First-principles data

## GaSeI [P21/m, no. 11]
PBEsol+D3(BJ) results
remark: doubtful: it relaxed to a cell whose proportions differ from the given one's by over 8%
lowest optical phonon at the zone centre (negative if imaginary): 40.13 cm⁻¹

## La4SiTe3 [I4/mmm]
hybrid DFT (HSE06) results
computed band gap with spin-orbit coupling: 0.00 eV

## yttrium silver scandium telluride Y2Ag3ScTe6 [C2/m, no. 12]
r2SCAN+rVV10 results
gap slope with pressure: -24.8 meV/GPa
computed gap slope with log volume: 1.25 eV
computed least direct gap slope with log volume: 0.78 eV
hydrostatic bulk modulus: 50.2 GPa

## Sr2Ge3O8 [C2/m, no. 12]
DFT (r2SCAN) results
highest phonon frequency: 737 cm-1
highest longitudinal phonon frequency at gamma: 737 cm-1
mean phonon frequency: 374 cm-1
Debye temperature of the mean phonon frequency: 718 K
widest phonon gap: 0 cm-1
zero point energy: 69.6 meV/atom

## Ti2Ru3As2 [R3m], (10-11) surface, ending in Ti over Ru, As, Ru, Ti and Ru, from the bulk band edges
hybrid DFT (HSE06) results
surface ionization energy: 3.2 eV

## TbPdGe [Imm2], (031) surface
DFT (r2SCAN) results
surface energy: 1.2 J/m2

## 53.3HfO2·24.4SrO·11.1Al2O3·11.1BaO glass
r2SCAN+rVV10 results
remark: a learned potential made the glass
Cahill-Pohl minimum thermal conductivity at 300 K: 0.77 W/(m K)
Cahill-Pohl minimum thermal conductivity at high temperature: 0.84 W/(m K)
longitudinal speed of sound: 4.40 km/s
transverse speed of sound: 2.29 km/s

## SbAsN6 [R3, no. 146], under uniaxial strain of +0.5% in the [11-20] direction
PET-OMAD-S (machine-learned potential) results
energy relative to the unstrained cell: 0.008 meV/atom
uniaxial stress, positive in tension: 0.369 GPa

## Ba2Pt4BiSb3 [P-4m2]
r2SCAN+rVV10 results
unscreened plasma energy of free electrons: 3.89 eV
least unscreened plasma energy over polarisations: 2.36 eV
lowest plasmon: 12.19 eV
plasmonic quality −ε1/ε2 at 633 nm: 0.26
sunlight absorbed by an opaque piece: 44 %
daylight through a 10 nm film: 39 %

## 45HfO2·28SiO2·18MgO·9TiO2 glass
r2SCAN+rVV10 results
remark: a learned potential made the glass; this method failed its lab check; its conductivities tend to be low
Allen-Feldman thermal conductivity (100 K): 0.370 W/(m K)
Allen-Feldman thermal conductivity (150 K): 0.517 W/(m K)
Allen-Feldman thermal conductivity (200 K): 0.627 W/(m K)
Allen-Feldman thermal conductivity (250 K): 0.706 W/(m K)
Allen-Feldman thermal conductivity (400 K): 0.841 W/(m K)
Allen-Feldman thermal conductivity (500 K): 0.886 W/(m K)

## intermetallic Y6Cd2AlIn3 [I4mm, no. 107]
r2SCAN-L results
density of states within about 0.4 eV of the Fermi level: 0.636 states/eV per atom

## indium aluminum antimonide InAl3Sb4 [P-43m, no. 215], Sb_In defect
r2SCAN+rVV10 with HSE06 band edges results
remark: further charges may be stable
transition level above valence band (+2/+1): 0.46 eV
transition level below conduction band (+2/+1): 1.04 eV
transition level above valence band (+1/0): 0.86 eV
transition level below conduction band (+1/0): 0.65 eV

## intermetallic MnNi5Al4 [P4/mmm, no. 123]
DFT-PBEsol results
computed band gap: 0.0 eV

## MgCdTe2 [I-42d], Te vacancy, in the growth that favours it most
r2SCAN+rVV10 with HSE06 band edges results
remark: further charges may be stable
formation energy with Fermi level at valence band top (charge +2): -0.02 eV
formation energy with Fermi level at valence band top (charge +1): 1.53 eV
formation energy with Fermi level at valence band top (charge 0): 2.15 eV
formation energy with Fermi level at valence band top (charge -1): 4.34 eV
formation energy with Fermi level at valence band top (charge -2): 6.45 eV

## Ir2RhCu [P4mm]
PET-OMat-S (machine-learned potential) results
lowest optical phonon at the zone centre (negative if imaginary): 119.6 cm⁻¹

## lanthanum manganese antimonide La4Mn3Sb8 [I-42m, no. 121]
r2SCAN+rVV10 results
electrons per atom (filled shells, La 5d): 2.2
electrons per atom (filled shells, La 4f): 0.2
band centre from the Fermi level (filled shells, La 4f): -1.92 eV
electrons per atom (filled shells, Mn 3d): 5.5
band centre from the Fermi level (filled shells, Mn 3d): -3.95 eV
electrons per atom (filled shells, Sb 5s): 1.6

## intermetallic Ag5Au6In [Immm, no. 71]
DFT (r2SCAN) results
mean interband ε2 from 800 to 2500 nm: 16

## nickel silicide Ni2Si [Pnma, no. 62]
PET-OMATPES (a learned potential that was trained on r2SCAN), at its own relaxed structure and not DFT's results
volume: 11 Å³/atom
expt.: volume = 10.92 Å³/atom (diffraction)

## TlSe-type InTlTe2, (101) facet, 10.8-Å-thick slab
DFT (LDA) results
remark: doubtful: it includes the strain energy of another functional's geometry
surface energy: 0.5 J/m2

## monoclinic PrSc3B4O12, (11-1) facet, O termination above 2 O
DFT (r2SCAN) results
outer atoms move out from slab middle (O): -0.10 Å

## SnGaInPt3La3 [Pm, no. 6]
hybrid DFT (HSE06) results
volume: 23 Å³/atom

## LuNbO4 [C2/m], (001) surface, 20.2 Å film
HISS+SOC results
remark: doubtful: it includes the strain energy of another functional's geometry
surface energy: 1.1 J/m2

## CaLa2Te4 [P2/m]
r2SCAN+rVV10 results
elastic constant (C44): 24.9 GPa
elastic constant (C55): 26.1 GPa
elastic constant (C66): 18.0 GPa
elastic constant (C15): -12.1 GPa
elastic constant (C25): 6.3 GPa
elastic constant (C35): -5.6 GPa

## orthorhombic perovskite ZrCaO3
DFT (r2SCAN) results
Fröhlich coupling α of the electrons: 2.77
binding of the electrons' large polaron: 213.6 meV
Fröhlich coupling α of the holes: 3.85
binding of the holes' large polaron: 304.6 meV
electronic permittivity behind the polarons: 4.26